- Ta4CoFe3 (P4/mmm, No. 123): r2SCAN+rVV10 DOS within ~0.2 eV of E_F 0.663 states/eV per atom, spin polarisation near the Fermi level 66.09 %, largest single-site spin moment (m_max) 1.605 Bohr magnetons
- LiMnAs (P4/nmm, No. 129): r2SCAN+rVV10 bulk modulus B_0 44 GPa
- Y3Ag3Ge2Si (P-62m): r2SCAN meta-GGA total solar absorptance of an opaque surface 51 %, visible light transmittance of a 10 nm film 24 %, spectral width of the hyperbolic regime 0.00 eV, mean ε2 over 800–2500 nm (interband only, no Drude term) 19
- Pd(111) coating on Sr-terminated SrHfO3(101): r2SCAN+rVV10 (remark: this method failed a lab check: a work of adhesion's change between two substrates) work of separation 1.14 J m-2, W_ad (capped at 2γ_metal) 1.14 J m-2, contact angle 113 deg
- YHfSn (P4/nmm, No. 129): r2SCAN meta-GGA number of 5p electrons per tin atom in filled states 3.2, occupied Sn 5p band center relative to the Fermi level -2.32 eV
- LiBe2AlP2Se (P6_3, No. 173): diffusion Monte Carlo on cohesion (with LDA's fixed nodes) atomisation energy per atom calculated with diffusion QMC 3.72 eV/atom
- MgTi2O4 (P2_1, No. 4): r2SCAN+U shifted to the HSE06 gap long-wavelength index of refraction 2.07, high-frequency dielectric constant ε_∞ 4.29, real refractive index (589 nm) 2.22, Δn(λ → ∞) 0.275, 589 nm birefringence 0.457, direct absorption edge (α = 1 μm⁻¹) 2.32 eV
- ilmenite-type ZnSnO3 (R-3, No. 148): DFT-LDA calculated largest gap near E_F 1.542 eV, calculated energy of the lowest unoccupied state relative to the highest occupied state 1.542 eV; vs expt.: band gap = 3.7 eV (powder, optical absorption)
- Ca2Bi10O17 (Cm): HSE06 hybrid DFT calculated minimum direct energy gap 2.94 eV, calculated band gap including spin-orbit coupling 2.77 eV, calculated E_g^dir (with SOC) 2.80 eV
- B24Fe61Zr15 metallic glass: r2SCAN meta-GGA (remark: a learned potential made the glass) material density 7.056 g cm⁻³, per-atom formation energy -0.063 eV/atom
- titanite-type CaSi2O5: BEEF-vdW calculated bandgap 5.01 eV
- Hg2Zn (Pnnm, No. 58): r2SCAN meta-GGA formation energy from the elements 0.09 eV/atom
- InGa2Al3As6 (P3m1, No. 156): r2SCAN meta-GGA lowest ω_opt(Γ) (< 0 if imaginary) 36.93 cm-1, directionally averaged lattice thermal conductivity κ_L at 300 K 25.62 W/(m K), κ_L (⊥ c, 300 K) 30.91 W/(m K), lattice thermal conductivity (κ_xx + κ_yy + κ_zz)/3 at 300 K with one isotope per element 25.92 W/(m K)
- BaMg5As4 (P-3m1, No. 164), potassium substitutional on barium (K_Ba), growth conditions giving the lowest defect formation energy: r2SCAN with HSE06 band edges formation energy with the Fermi level at midgap -0.30 eV
- LiAsF6 (R-3, No. 148): r2SCAN meta-GGA effective mass of electrons in the (001) plane 1.3 m_e, m_e*[001] 1.1 m_e
- Ba2TiS4 (P2_1/m, No. 11), titanium vacancy (V_Ti): r2SCAN+rVV10 with HSE06 band edges ZPL position for electron capture by a center of charge -1 1.71 eV, Franck–Condon shift for electron capture at charge -1 1.10 eV, average phonon energy for electron capture in charge state -1 23 meV, lower-bound Huang-Rhys factor for capture of an electron by the defect with charge -1 46.6, classical barrier for electron capture by multiphonon emission at a center of charge -1 0.09 eV, peak photon energy emitted if electron capture by the -1 charge state is radiative 0.61 eV